DFT results

HSE06 hybrid DFT run on CeAuO in P4/nmm finished: theoretical band gap = 0.00 eV
revM11 run on zirconium trisulfide in P2_1/m, -1% [100] uniaxial strain finished: theoretical band gap = 7.04 eV; vs experiment: unstrained ZrS3 (P21/m): band gap = 2.0 eV (roughly, at an unstated temperature)
r2SCAN with spin–orbit coupling run on Zr3FeRh2 in P4/mmm finished: orbital moments (spins along c, Fe) = 0.032 μB, orbital moments (spins along c, Rh) = 0.002 μB, orbital moments (spins along a, Rh) = 0.008 μB
r2SCAN+rVV10 run on PtGeO4 in C2/m, evaluated at temperature T = 600 K finished: frequency below which heat is carried (50%) = 85 cm-1, frequency below which heat is carried (90%) = 213 cm-1
r2SCAN meta-GGA run on yttrium oxytungstate in P2/c, (013) face, terminated by a half layer of O, with O beneath finished: surface energy = 0.95 J/m2
r2SCAN meta-GGA run on Y3NiAlS7 in P63 finished: net magnetic moment = 0.00 μB/atom
HSE06 hybrid DFT run on ordered Rb0.375K0.5Li0.125Cl in C2/m finished: theoretical band gap = 6.28 eV
r2SCAN meta-GGA run on Y2Al3Si2 in C2/m finished: rms displacement at 298 K (Si, a) = 0.073 Å, rms displacement at 298 K (Si, b) = 0.074 Å, rms displacement at 298 K (Si, c) = 0.077 Å
PBEsol on HSE06 bands run on yttrium orthovanadate in I4_1/amd, mobile electrons finished: density of states mass of all valleys at 300 K = 1.1 m_e, effective density of states at 300 K = 3.1 ×10¹⁹ per cm³, modelled Seebeck coefficient at 1e18 per cm3 at 300 K = -460 μV/K, modelled highest power factor at 300 K = 2.9 μW/(cm K²), electronic permittivity = 3.80, static permittivity = 11.5
r2SCAN meta-GGA run on HfVCo in Imma finished: quadrupole coupling size (V) = 1.20 MHz, highest NQR line (V) = 0.245 MHz, field gradient Vzz (Co) = -1.88 ×10²¹ V/m², field gradient's asymmetry (Co) = 0.74, quadrupole coupling size (Co) = 19.1 MHz, highest NQR line (Co) = 3.85 MHz
HSE06 hybrid DFT run on Ti2ZnGa3 in Cmmm (remark: without LO-TO splitting) finished: highest zone-center phonon frequency = 310 cm-1
r2SCAN meta-GGA run on Ti5Ga11 in P4mm finished: formation energy = -0.42 eV/atom